First-principles data

| Compound | Symmetry | System | Theory | Remark | Result | observed |
|---|---|---|---|---|---|---|
| tetragonal CsCuZnS$_2$ | No. 119 | - | r2SCAN+rVV10 | - | density 4.95 g/cm³; energy above competing phases 13 meV/atom; cohesive energy 3.49 eV/atom | CsCuZnS2 (tetragonal, I4/mmm): density 4.78 g/cm³ (X-ray density) |
| NiAs-type SnCu | - | uniaxial strain ∥ [0001]: +2%, transverse dimensions constant | PBEsol | - | resistivity at 300 K 6 μΩ cm | - |
| rock-salt PbS | - | -1.5% equibiaxial strain in (111) | r2SCAN | - | lattice constant a 5.946 Å; density 7.564 g/cm³; mean distance to the nearest neighbour 2.973 Å; shortest distance from S to its first shell of neighbours 2.973 Å; longest distance from S to its first shell of neighbours 2.973 Å; strain normal to the (111) plane 1.540 % | unstrained PbS (rock salt, Fm-3m): a = 5.95 Å, density 7.6 g/cm³ (300 K) |
| wurtzite LiCl | - | - | r2SCAN | - | net moment 0.0 μB per atom | - |
| tetragonal SrFe$_2$P$_2$ | No. 139 | - | r2SCAN+rVV10 | - | density 4.98 g/cm³; energy above competing phases -83 meV/atom; cohesive energy 4.57 eV/atom; states at Fermi level 0.14 per eV per atom | - |
| orthorhombic LiAgNi$_2$F$_6$ | No. 71 | - | r2SCAN | - | largest atomic moment 1.69 μB; magnetisation 0.00 T; lead of parallel spins over the best other order -61 meV per magnetic atom | - |
| cubic LiSn | No. 221 | wavelength: 800, thickness: 10 | PBEsol | - | least plasma energy over polarisations 9.27 eV; ratio of the second-greatest to the greatest of the three principal plasma energies 1; reflectance at 800 nm 94 %; plasmonic quality −ε1/ε2 at 800 nm 5.20; lightness L* 97; redness a* -4 | - |
| B1 LiF | - | - | PET-OMAD-S (machine-learned potential) | - | shear modulus (Hill average) 56.23 GPa; Young's modulus (Hill average) 138.3 GPa; elastic constant C11 143.2 GPa; elastic constant C12 56.65 GPa; elastic constant C44 67.00 GPa; Poisson's ratio (Hill average) 0.230 | shear modulus 48.8 GPa, Young's modulus 91 GPa, C11 113 GPa (single crystal), C12 46 GPa (293 K), C44 63.64 GPa (NaCl type, single crystal, 298 K), Poisson's ratio 0.225 |
| sulvanite-type Cu$_3$VSe$_4$ | - | constrained to the Cu$_3$NbSe$_4$ lattice | PBEsol | - | hole mass (harmonic mean over directions) 0.580 m_e | - |
| hexagonal NaHfSe$_2$ | No. 194 | - | r2SCAN+rVV10 | - | volume 22 Å³ per atom | - |
| tetragonal BaZn$_7$S$_8$ | No. 115 | - | r2SCAN | - | volume 21 Å³ per atom | - |
| CaAl2Si2-type BaCd$_2$As$_2$ | - | (10$\bar{1}$1)-oriented surface, t$_{film}$ = 13.9 Å | LDA | doubtful: it includes the strain energy of another functional's geometry | surface energy 0.8 J/m² | - |